First-principles data

Crystal & Space group & System & Theory & Remark & Result & experimental value \\
\hline
triclinic Cr₂ZnF₁₂ & P1̄, no. 2 & - & r2SCAN+U+rVV10 & - & net moment μ_net of the free-standing layer 2 μB per formula unit; layer thickness d (between outermost atomic centres) 7.06 angstrom; basal spacing of the crystal 7.97 angstrom; shortest interatomic distance between layers 2.72 angstrom & - \\
monoclinic Mo₂As₃P & Cm, no. 8 & - & r2SCAN & - & real part of the dielectric constant at a wavelength of 633 nm 17; absorptive part ε2 of the complex permittivity for 633 nm light 16 & - \\
tetragonal Mn₂VTi₃ & P4/mmm, no. 123 & - & r2SCAN & - & cohesion energy 4.25 eV per atom & - \\
zinc blende GaSb & F4̄3m, no. 216 & Ga_Sb–Te_Sb & HSE06 & - & binding energy of the complex (Fermi level in the middle of the gap, energy cost of separating the pair) 0.47 eV; binding energy of the complex (Fermi level at the conduction band minimum, energy cost of separating the pair) 0.47 eV & - \\
Al2SeO6 & Pnnm & electrons & HSE06 with spin–orbit coupling & - & maximum PF/τ at 300 K 9.0 ×10¹⁰ W/(m K² s); maximum PF/τ at 600 K 20 ×10¹⁰ W/(m K² s); maximum PF/τ at 900 K 27 ×10¹⁰ W/(m K² s) & - \\
monoclinic TiZrCa₂N₄ & P2/m, no. 10 & - & r2SCAN & - & pressure coefficient of the band gap dE_g/dP -7.3 meV/GPa; calculated derivative of the band gap with respect to ln V 1.34 eV; calculated dE_g^dir/d ln V 1.34 eV; incompressibility K 182 GPa & - \\
BaSrHgAs2 & Cmc21 & on the lattice of BaSrHgP2 & PBEsol & without LO-TO splitting & top zone-centre optical mode 190 1/cm & - \\
In7SnBi2 & P-1 & - & r2SCAN+rVV10 & - & Fermi-level DOS including spin-orbit effects 0.45 per eV per atom & - \\
Ba3SiO & Pnma & (100) surface, ending in 2 Ba over Si, from the bulk band edges & r2SCAN+rVV10 & The ionisation energy lies outside the usual range, so it may be wrong & surface EA 1.36 eV & - \\
orthorhombic Bi₄In₄Sr₃ & Immm, no. 71 & - & r2SCAN+rVV10 & - & real part of the dielectric constant at a wavelength of 633 nm 3.6; absorptive part ε2 of the complex permittivity for 633 nm light 21 & - \\
orthorhombic Mo₄WTa & Cmmm, no. 65 & - & r2SCAN & - & E_form -0.10 eV per atom & - \\
beta-HfNBr & R-3m & holes & HSE06 with spin–orbit coupling & - & Seebeck coefficient at 600 K and a carrier concentration of 1e+18 cm⁻³ 598 uV/K; Seebeck coefficient at 600 K and a carrier concentration of 1e+19 cm⁻³ 400 uV/K; Seebeck coefficient at 600 K and a carrier concentration of 1e+20 cm⁻³ 209 uV/K; Seebeck coefficient at 600 K and a carrier concentration of 1e+21 cm⁻³ 64 uV/K & - \\
zavaritskite (BiOF) & P4/nmm, no. 129 & (101) surface, F termination above O, from the bulk band edges & HSE06 & - & surface EA 3.01 eV & - \\
hexagonal GaS & P6̄m2, no. 187 & P_S center, on the 2i site with fractional coordinates 2/3, 1/3, 0.15 & r2SCAN+rVV10 with HSE06 band edges & - & ZPL (e⁻ capture at q = 0) 1.87 eV; reorganization energy for electron capture by the q = 0 defect 0.35 eV; avg. phonon energy (e⁻ capture at q = 0) 25 meV; lower bound on the Huang–Rhys factor S for electron capture in charge state 0 13.8; classical barrier for nonradiative electron capture in the 0 charge state 1.63 eV; luminescence peak if a centre of charge 0 captures an electron radiatively 1.52 eV & - \\
Al(100) [Fm3̄m]/MoC(101̄0) [P6̄m2] interface, lattice match 2 & - & - & r2SCAN+rVV10 & - & work per unit area to separate the interface into two free surfaces 4.40 J/m2; shortest nearest-neighbour distance across the interface 2.08 angstrom; CPD -0.979 eV & - \\
monoclinic NiMg₅O₆ & C2/m, no. 12 & (111) surface, Mg₂O₂ termination above MgNiO₂, from the bulk band edges & r2SCAN+U & - & valence band maximum below the vacuum level 5.23 eV & - \\
tetragonal Mg₇Ag₁₆SbO₃₂ & I4̄, no. 82 & - & r2SCAN & - & E_form -0.83 eV per atom & - \\
triclinic C₁₀H₁₅N₃O₈ & P1, no. 1 & - & r2SCAN+rVV10 & - & volume per atom 8.3 A^3/atom & volume 8.78 Å³/atom (291 K, diffraction) \\
orthorhombic Au₂BeGeSe₄ & Ama2, no. 40 & - & MACE-MPA-0 (machine-learned potential) & - & E_form -0.17 eV per atom & - \\
orthorhombic SnCdSbP & I2₁2₁2₁, no. 24 & - & r2SCAN+rVV10 & - & B0 53 GPa & - \\
orthorhombic PdCa₂O₄ & Pbam, no. 55 & V_O center, 4g position (0.21, 0.05, 0), host decomposition products as atomic reservoirs & r2SCAN with HSE06 band edges & further charges may be stable & E_form (EF at midgap) 2.00 eV & - \\
rhombohedral Na₂Sb₄O₁₁ & R3̄c, no. 167 & (112̄3) surface & r2SCAN & may be polar & surface energy per unit area 1.27 J/m2 & - \\
tetragonal ZnCaAsF & P4/nmm, no. 129 & - & r2SCAN+rVV10 & - & calculated smallest valence-to-conduction band gap at the same k-point 1.493 eV & - \\
monoclinic UTl₅S₅ & C2/m, no. 12 & - & r2SCAN+rVV10 shifted to the HSE06 gap & - & refractive index at 589 nm for light polarized at 20° to a 3.16; refractive index n for 589 nm light polarised nearly perpendicular to (010) 3.17; refractive index at 589 nm at 44° to the c axis 3.37 & - \\
monoclinic C₈H₆Cl₂CuN₂ & C2/m, no. 12 & - & r2SCAN+rVV10 & - & E above hull 249 meV atom⁻¹; cohesion energy 4.96 eV per atom; D_calc 2.16 g/cm³ & - \\
Sr2SnBi4 & I4/mmm & - & r2SCAN+rVV10 & - & first-neighbor distance r(Bi–Bi) 3.40 angstrom; minimum strontium–tin bond distance d_min 3.40 angstrom & - \\
monoclinic Ga₃AlN₃Sb & Cm, no. 8 & - & r2SCAN & - & lowest q = 0 optical phonon frequency ν_opt (minus sign if imaginary) 68.24 1/cm & - \\
wurtzite AlAs & P6₃mc, no. 186 & As_Al center, growth conditions giving the lowest defect formation energy & r2SCAN with HSE06 band edges & further charges may be stable & E_form (EF at midgap) 1.44 eV & - \\
monoclinic Tl₂Te & C2/c, no. 15 & - & r2SCAN+rVV10 & - & E above hull 0.0 meV atom⁻¹; cohesion energy 2.75 eV per atom; D_calc 8.96 g/cm³; spin-orbit-corrected formation energy per atom -0.282 eV per atom & cohesive energy 2.22 eV per atom (heats of formation), formation enthalpy -92 kJ/mol (298 K) \\
Mg3ZnO4 & P-6m2 & +3% uniaxial strain along [11-20] & HSE06 & - & calculated smallest valence-to-conduction band gap at the same k-point 4.450 eV & - \\
monoclinic NbLi₃O₄ & P2/c, no. 13 & Hᵢ center & DD-RSH-CAM & further charges may be stable & transition level ε(+/-) measured from the VBM 5.73 eV; transition level ε(+/-) measured down from the CBM 1.31 eV & - \\
amorphous 43.9Al₂O₃·46SiO₂·10.1TiO₂ & - & - & a learned potential & - & mass density ρm 2.700 g/cm³; atomic number density ρ0 78.369 atoms/nm³; mean cationic coordination number 4.307 & - \\